Calculated properties

F4 Sr1 Zn1 [Cmc2₁] by DFT-r2SCAN (remark: without LO-TO splitting) -> highest phonon wavenumber at q = 0 (without LO–TO splitting) 482 cm⁻¹
C7 Ta5 Zr2 [P-1], W_Ta defect (site 1 of 3), 1 in 10 by DFT-PBEsol -> substitution energy 1.67 eV
Co1 Ga2 Hf3 Sc3 [P-62m] by DFT-PBE -> crystallographic density Dx 8.04 g cm⁻³, energy relative to the most stable decomposition products 27 meV/atom, cohesive energy 5.04 eV atom⁻¹, density of states at the Fermi level 1.48 per eV per atom
I1 La1 Mg1 Sn1 [P-3m1] by DFT-PBE -> formation energy -0.88 eV atom⁻¹
hcp Sc [P6₃/mmc] by DFT-PBEsol -> crystallographic density Dx 3.160 g cm⁻³, mean NN distance 3.169 Å, unit-cell parameter a 3.275 Å, lattice parameter c 5.086 Å, average distance from the Sc site to its 12 nearest neighbors 3.222 Å; vs expt.: density = 2.989 g/cm³ (α, 273 K), a = 3.296, c = 5.275 Å (diffraction)
ScAl3(BO3)4 [R32], temperature: 300 by DFT-r2SCAN -> κL,c(300 K) from DFT (r2SCAN) + phonon BTE 11.52 W/(m·K)
I4 Pd1 Pt1 [R32] by HSE06+D3 -> computed band gap 0.57 eV
InGaAl4P6 [C222], +1.5% uniaxial strain along [010], other dimensions held by HSE06@PBE -> computed band gap 2.26 eV